First-principles data

Formula & Space group & Case & Theory & Remark & Result & measured \\
\hline
Ba4Au2AsP & P2/m & S substituting for P, 1 in 4 & DFT-r2SCAN & - & a-axis length 8.172 Å; b 4.723 Å; unit-cell parameter c 8.190 Å; average bond length at the dopant site (6 nearest neighbors) 3.234 Å; volumetric strain based on volume per atom -0.557 % & - \\
orthorhombic indium monoiodide & Cmcm & - & B3LYP & it relaxed far from the starting structure & a-axis length 5.114 Å; b 21.975 Å; unit-cell parameter c 5.068 Å & a = 4.763, b = 12.781, c = 4.909 Å (diffraction, on the paper's own axes) \\
Mo4S2Se3Te3 & P1 & Cl substituting for Te (site 3 of 3), 1 in 6 & r²SCAN+D3(BJ) & - & a-axis length 3.335 Å; b 5.775 Å; unit-cell parameter c 13.77 Å; average bond length at the dopant site (3 nearest neighbors) 2.533 Å; volumetric strain based on volume per atom -1.368 % & - \\
cubic strontium metasilicate & Pm$\bar{3}$m & molybdenum atom occupying a strontium lattice site, 1 out of 7 & DFT-r2SCAN & - & a-axis length 3.650 Å; average bond length at the dopant site (12 nearest neighbors) 2.571 Å; volumetric strain based on volume per atom -0.631 % & - \\
orthorhombic HgYCsSe$_{3}$ & Cmcm & - & PBE0 & - & a-axis length 4.271 Å; b 16.251 Å; unit-cell parameter c 11.118 Å & a = 4.223, b = 15.839, c = 10.997 Å (153 K, diffraction, on the paper's own axes) \\
monoclinic Ag$_{4}$Au$_{3}$Mg$_{2}$ & C2/m & P = 10 GPa & DFT-r2SCAN & - & a-axis length 9.138 Å; b 3.987 Å; unit-cell parameter c 8.469 Å; crystal density 12.30 g/cm3; average nearest-neighbour interatomic distance 2.777 Å; min. Au–1NN distance 2.761 Å & - \\
orthorhombic carbon ditelluride & Cmce & - & r²SCAN+D3(BJ) & - & a-axis length 7.017 Å; b 6.337 Å; unit-cell parameter c 9.217 Å; crystal density 4.331 g/cm3; average nearest-neighbour interatomic distance 1.907 Å; min. C–1NN distance 1.907 Å & - \\
tetragonal NiFe$_{3}$Co$_{4}$ & P$\bar{4}$m2 & P = 12 GPa & DFT-PBEsol & - & a-axis length 3.395 Å; unit-cell parameter c 7.064 Å; crystal density 9.421 g/cm3; average nearest-neighbour interatomic distance 2.401 Å; min. Co–1NN distance 2.401 Å; maximum distance from Co to its first-shell neighbors 2.479 Å & - \\
α-AgGaO2 & R-3m & - & DFT-HSE06 & - & a-axis length 2.997 Å; unit-cell parameter c 18.56 Å & a = 2.989, c = 18.534 Å (3-layer polytype, powder) \\
Li2Pd3B & P4332 & - & vdW-DF-cx & - & a-axis length 6.760 Å & a = 6.753 Å (filled β-Mn type) \\
monoclinic ZnSc$_{4}$S$_{2}$ & P2$_{1}$/m & - & DFT-r2SCAN & - & a-axis length 3.658 Å; b 12.54 Å; unit-cell parameter c 6.246 Å & - \\
cubic Mg$_{2}$Pt & Fm$\bar{3}$m & - & DFT-r2SCAN & - & a-axis length 6.225 Å; crystal density 6.709 g/cm3; average nearest-neighbour interatomic distance 2.696 Å; average distance between Mg and its 4 nearest neighbours 2.696 Å & - \\
monoclinic diarsenic tritelluride & - & - & r²SCAN+D3(BJ) & - & a-axis length 14.63 Å; b 4.013 Å; unit-cell parameter c 9.987 Å & a = 14.4 Å (300 K, on the paper's own axes) \\
montebrasite (LiAlPO$_{5}$H) & - & - & B3LYP & - & a-axis length 5.066 Å; b 5.222 Å; unit-cell parameter c 7.112 Å; lattice angle α 106.59 degrees; β 109.38 degrees; lattice angle γ 97.74 degrees & a = 5.18, b = 7.15, c = 5.04 Å (triclinic montebrasite, structure determination from earlier work, on the paper's own axes) \\
Yb2Ni12P7 & P-6 & - & rVV10 & - & a-axis length 9.130 Å; unit-cell parameter c 3.699 Å & a = 9.051, c = 3.658 Å (diffraction) \\
InAlBP3 & Pmn21 & - & DFT-r2SCAN & - & a-axis length 3.714 Å; b 11.42 Å; unit-cell parameter c 5.281 Å; crystal density 3.640 g/cm3; average nearest-neighbour interatomic distance 2.182 Å & - \\
monoclinic WLuO$_{4}$ & P2/c & P = 5 GPa & DFT-r2SCAN & - & a-axis length 5.017 Å; b 5.408 Å; unit-cell parameter c 5.113 Å; crystal density 10.23 g/cm3; average nearest-neighbour interatomic distance 1.946 Å; min. O–1NN distance 1.842 Å & - \\
orthorhombic germanium(II) sulfide & Pnma & ruthenium atom occupying a germanium lattice site, 1 out of 16 & r²SCAN+rVV10 & - & a-axis length 10.17 Å; b 3.564 Å; unit-cell parameter c 4.516 Å; average bond length at the dopant site (3 nearest neighbors) 2.368 Å; volumetric strain based on volume per atom -3.446 % & - \\
orthorhombic MoNbTi$_{2}$Si$_{4}$ & Pmm2 & - & DFT-r2SCAN & - & a-axis length 2.996 Å; b 8.074 Å; unit-cell parameter c 5.000 Å; crystal density 5.449 g/cm3; average nearest-neighbour interatomic distance 2.613 Å & - \\
C14 Al$_{2}$Hf & P6$_{3}$/mmc & - & PBE0 & - & a-axis length 5.236 Å; unit-cell parameter c 8.678 Å & a = 5.23, c = 8.651 Å (Zn2Mg type) \\
FeCo3Pt & P21/m & - & DFT-r2SCAN & - & a-axis length 5.759 Å; b 3.630 Å; unit-cell parameter c 5.786 Å; crystal density 11.74 g/cm3; average nearest-neighbour interatomic distance 2.468 Å; β (conventional cell) 91.05 degrees & - \\
rhombohedral Al$_{2}$In$_{3}$P$_{2}$As$_{3}$ & R3m & (0001) biaxial strain, ε = +1% & DFT-HSE06 & - & a-axis length 4.177 Å; unit-cell parameter c 50.56 Å; crystal density 4.468 g/cm3; average nearest-neighbour interatomic distance 2.507 Å; min. In–1NN distance 2.557 Å; maximum distance from In to its first-shell neighbors 2.633 Å & - \\
rhombohedral GaIn$_{4}$P$_{3}$Sb$_{2}$ & R3m & P = 2 GPa & DFT-r2SCAN & - & a-axis length 4.243 Å; unit-cell parameter c 52.59 Å; crystal density 5.258 g/cm3; average nearest-neighbour interatomic distance 2.562 Å; min. Sb–1NN distance 2.620 Å; maximum distance from Sb to its first-shell neighbors 2.786 Å & - \\
trigonal Ag$_{2}$RbSbS$_{4}$ & P3$_{2}$21 & - & PBE0 & - & a-axis length 6.703 Å; unit-cell parameter c 16.847 Å & a = 6.63, c = 16.7 Å (crystal structure determination) \\